crystal	space group	case	method	remark	result	experimental value
trigonal RbAgMnF7	P-31c	-	r²SCAN+U	-	largest atomic moment 2.51 μB; magnetisation 0.00 T; lead of parallel spins over the best other order -24 meV per magnetic atom	-
VO2F	Pc	no spin	r2SCAN	-	volume 12.8 Å³/atom	-
HZO(010) slab	Pmmn	7.2 Å slab	PBE	-	surface energy 0.92 J/m2	-
orthorhombic YbNiGa4	Cmcm	-	r2SCAN	-	density 8.51 g/cm³; energy above competing phases -4 meV/atom; cohesive energy 3.53 eV/atom; states at Fermi level 0.36 per eV per atom	-
rhombohedral TlFe(CO3)2	R-3	-	r²SCANh	-	volume 12.9 Å³/atom	-
Lu3Pt4	R-3	-	PBE	-	net moment 0.00 μB/atom	-
rutile zinc difluoride	-	shear strain of +2.25% between the [001] and [100] directions	revPBE	-	calculated smallest direct gap 3.707 eV	unstrained ZnF2 (P42/mnm): band gap = 7.0 eV
tetragonal Tl4BaSe3	I4/mcm	-	HSE06+D3	-	calculated least direct gap 0.84 eV; density 8.51 g/cm³	-
Li2CuO2	Immm	-	r2SCAN	-	density of states within about 0.2 eV of the Fermi level 0.605 states/eV per atom	-
claudetite (arsenic(III) oxide)	P2_1/c	-	HSE06	-	calculated band gap 5.06 eV	band gap = 4.0 eV (monoclinic)
monoclinic K2TlCl3	C2/m	-	r²SCAN+rVV10	-	lowest optical vibration at Γ 29 cm⁻¹; highest vibration at Γ, with the longitudinal shift 204 cm⁻¹; polar coupling factor 1/ε∞ − 1/ε0 0.242	-
cubic lithium metal	Im-3m	at 3 gigapascals	MEAM (force field)	-	volume 17.9 Å³/atom	Li (Im-3m) at ambient pressure: volume = 21.61 Å³/atom (293 K, diffraction)
tetragonal W2Mo	I4/mmm	-	EAM (force field)	-	lowest optical phonon at the zone centre (negative if imaginary) 152.3 cm⁻¹	-
cubic Rh3Sn2Ge2	I2_13	-	r2SCAN	-	volume 17.4 Å³/atom	-
monoclinic lithium strontium vanadate	P2_1/c	compare: mixture	PBEsol against the same mixture	-	energy in PBEsol above the mixture of its competing phases 13 meV per atom	-
δ-aluminium oxyhydroxide	Pmn2_1	-	r2SCAN	-	volume 7.1 Å³/atom	volume = 7.05 Å³/atom (diffraction)
hexagonal PdAgGe	P-62m	-	PBEsol	-	density 9.94 g/cm³; states at Fermi level 0.36 per eV per atom	-
BiIn2	Fm-3m	-	LDA	-	density of states within about 0.2 eV of the Fermi level 0.662 states/eV per atom; mean Fermi velocity 5.871 10⁵ m/s	-
CsWO3F	Cmc21	-	r2SCAN	-	density 6.34 g/cm³; cohesive energy 5.61 eV/atom	-
tetragonal Ga3AlP4	P-4m2	-	LDA	-	volume 20.1 Å³/atom	-
A15 Nb3Ga	-	-	PBEsol	-	volume 16.8 Å³/atom	volume = 17.21 Å³/atom (diffraction)
trigonal LuTiNbO6	P3	-	HSE06, of the electrons alone, at long wavelengths	-	birefringence 0.274; refractive index 2.104	-
rhombohedral Co2(CN2)3	R-3c	-	r2SCAN	-	volume 9.7 Å³/atom	-
orthorhombic NbWMo(010) slab	Fmm2	6.8 Å slab	PBEsol	doubtful: it includes the strain energy of another functional's geometry	surface energy 3.20 J/m2	-